At the r²SCAN with spin–orbit coupling level, C4H10Al3FNO13P3 in P-1 shows a spin splitting of the valence band of 0.00 meV, a valence-band spin-splitting coefficient α of 0.00 eV Å, a conduction band spin-splitting energy of 0.00 meV and a conduction-band spin-splitting constant α of 0.00 eV Å.
At the r²SCAN level, CuNi3Sr2Ge2 in P3m1 shows a reflectivity at 450 nm of 42 %, a reflectivity at 550 nm of 43 %, a reflectivity at 633 nm of 52 % and a reflectivity at 650 nm of 53 %.
At the AFQMC on the volume (with the RPA's size correction and r²SCAN's curve) level, AlYCaO4 in I4mm shows a B_AFQMC of 180.1 GPa and an equilibrium volume V0 from auxiliary-field QMC of 11.22 A^3/atom.
At the r²SCAN level, Au3Sb2 in Ibam shows a volume per atom of 23 A^3/atom.
At the PET-OMat-S (machine-learned potential) level, Al3Y9SO2 in P-3m1 shows a volume per atom of 23 A^3/atom.
According to PBEsol+D3(BJ), Al2GaN3 in Imm2 (P = 20 GPa) has an average electronic part of the relative permittivity of 4.781 and a zero-frequency electronic refractive index (directional average) of 2.187. When Al2GaN3 (alloy, P63mc) is measured, the refractive index is 2.211 (film, along c, prism coupling at 632.8 nm).
According to r²SCAN+rVV10, Sn3ZnCs2Se8 in P2_12_12_1 has a volume per atom of 32 A^3/atom. In the lab, it shows a volume of 32.44 Å³/atom (293 K, diffraction).
According to r²SCAN+rVV10, CrYbSb in P4/nmm has a volumetric mass density of 8.25 g/cm³, an E_hull (compound itself excluded from the hull) of 76 meV/atom, an E_coh of 3.62 eV/atom and a Fermi-level density of states of 0.42 per eV per atom.
According to HSE, the point defect Si_N in gamma-Si3N4 has a (1-/0) charge transition level below the CBM of 1.27 eV.
At the r²SCAN+rVV10 level, HgTl2S4 in I-4 shows a volume per atom of 26 A^3/atom.
At the r²SCAN with spin–orbit coupling level, ordered GeTe0.5Se0.5 in Pm (remark: The undoped crystal's own electrons and holes change the coefficient by 10 μV/K or more up to 10¹⁸ per cm³ at 300 K, up to 10¹⁹ at 600 K and up to 10²⁰ at 900 K, and the second set's often at heavier doping and lower temperature too. Those values hang on the gap, and on giving electrons and holes the same relaxation time. r2SCAN usually makes a gap too narrow. HSE06 gives these bands a gap of 0.11 eV) shows an undoped Seebeck coefficient at room temperature in the density-of-states scattering model of 56 μV K⁻¹, an undoped Seebeck coefficient at 600 K in the density-of-states scattering model of 44 μV K⁻¹ and an undoped Seebeck coefficient at 900 K in the density-of-states scattering model of 24 μV K⁻¹.
According to r²SCAN with spin–orbit coupling, free carriers (electrons) in MoLu2O6 in C2/c (remark: The electrons are so heavy that they may hop rather than move in bands, which the calculation assumes) has a thermoelectric power (TEP) at 900 K with doping of 1e+18 per cubic centimetre of -783 μV K⁻¹, a thermoelectric power (TEP) at 900 K with doping of 1e+19 per cubic centimetre of -585 μV K⁻¹, a thermoelectric power (TEP) at 900 K with doping of 1e+20 per cubic centimetre of -386 μV K⁻¹ and a thermoelectric power (TEP) at 900 K with doping of 1e+21 per cubic centimetre of -188 μV K⁻¹.
According to r²SCAN+rVV10, IrTlCs2Br6 in Fm-3m has a centroid of the occupied Ir 5d PDOS (E_VBM = 0) of -1.87 eV, a 4p orbital population per Br atom (occupied states) of 5.4 and a centroid of the occupied Br 4p PDOS (E_VBM = 0) of -2.38 eV.
According to GGA-PBEsol, ordered In0.25Al0.75P in P3m1 (under +6.75% shear between [0001] and [1-100]) has a lowest q = 0 optical phonon frequency ν_opt (minus sign if imaginary) of 54.64 cm-1, an average electronic part of the relative permittivity of 8.969 and a zero-frequency electronic refractive index (directional average) of 2.995.
At the r²SCAN+rVV10 level, UMnBa3S6 in R-3c shows a Bader volume averaged over Ba sites of 26.1 Å3, a Bader volume averaged over Mn sites of 11.3 Å3, a Bader volume averaged over U sites of 21.0 Å3 and a Bader volume averaged over S sites of 29.1 Å3.
At the LDA level, TiTe in P-6m2 shows a calculated band gap Eg of 0.0 eV.
According to r²SCAN, W4TiSc in F-43m has a volume per atom of 18 A^3/atom.
According to SOGGA, the point defect V_As (q = 0) (site 1 of 3) in Al6PAs3Sb2 in P3m1 (supercell of 48 atoms) has a calculated E_gap (HOMO-LUMO) of 0.000 eV.
At the r²SCAN level, AlZnV4N2 in P-6m2 shows a closest V–N contact distance of 1.99 Å, a closest V–Zn contact distance of 2.72 Å and a closest V–Al contact distance of 2.73 Å.
At the HSE06 with r²SCAN's spin-orbit shift level, a vertical ScOBr/HfS3 heterostructure of monolayers shows a calculated band gap Eg of HfS3 of 1.94 eV and a calculated band gap Eg of ScOBr of 4.83 eV.
At the r²SCAN+rVV10 level, R-3 ZnGeO3(0001) on R-3m Bi2Te3(0001) shows a work per unit area to separate the interface into two free surfaces of 0.40 J/m^2, a shortest film–substrate distance of 2.93 Å and an interface dipole potential of 0.57 eV.
At the HSE level, Ge on La's site next to N on O's site in hexagonal La2O3 in P-3m1 shows a M_tot (q = +3) of 1 Bohr magnetons, a M_tot (q = +2) of 0 Bohr magnetons and a M_tot (q = 0) of 0 Bohr magnetons.
At the r²SCAN level, Ru5Y2GeSi2 in P4/mbm shows a bulk resistivity times mean free path along the axis where the product is largest of 36.2 ×10⁻¹⁶ Ω m².
At the r²SCAN level, Ru3Ti2As2 in R3m shows a mean optical dielectric constant of 26.38.
At the HSE level, KGeBiI6 in P312 shows an enthalpy of formation of -0.8 eV/atom.
At the rVV10 level, PbBiF7 in P-1 shows a volume per atom of 16 A^3/atom.
According to r²SCAN+rVV10, NH4B6PO10(OH)4·H2O in P-1 has an elastic constant C45 of -13.8 GPa, an elastic constant C46 of 10.3 GPa and an elastic constant C56 of -11.8 GPa.
At the r²SCAN+U level, SnNiCu2O4 in P2/m shows a Cu RMS displacement per axis at 298 K of 0.111 Å, a Ni RMS displacement per axis at 298 K of 0.070 Å, a Sn RMS displacement per axis at 298 K of 0.064 Å and an O RMS displacement per axis at 298 K of 0.076 Å.
At the HSE06 with spin–orbit coupling level, free carriers (electrons) in AlGaMgTe4 in I-4 shows a peak τ-scaled power factor σS²/τ at room temperature of 4.7 ×10¹⁰ W/(m K² s), a peak τ-scaled power factor σS²/τ at 600 K of 15 ×10¹⁰ W/(m K² s) and a peak τ-scaled power factor σS²/τ at 900 K of 26 ×10¹⁰ W/(m K² s).
At the the study of adsorption in HSE06+D4 (starting from r²SCAN's structures) level, a (010)-oriented ZnCu3LiSi2S7 surface in Cc (slab: large) (remark: at this coverage) shows an adsorption energy ΔE_H calculated with HSE06+D4 of -0.04 eV.
At the r²SCAN level, Al4SrS7 in Pmn2_1 (at a temperature of 600 K) shows a κ_lat (a axis) of 0.58 W/m·K, a lattice thermal conductivity κl in the b direction of 0.79 W/m·K and a phonon thermal conductivity parallel to c of 0.81 W/m·K.
At the HSE06 with spin–orbit coupling level, the ZnSe/AlAs heterojunction on a (110) Ge substrate shows a ΔEv (ZnSe relative to AlAs) of -0.527 eV, a calculated band gap Eg of ZnSe of 2.32 eV and a calculated band gap Eg of AlAs of 1.97 eV. Experiment gives the interface of AlAs with ZnSe a valence band offset of 0.2 eV (in size, (001) face, Se-rich interface).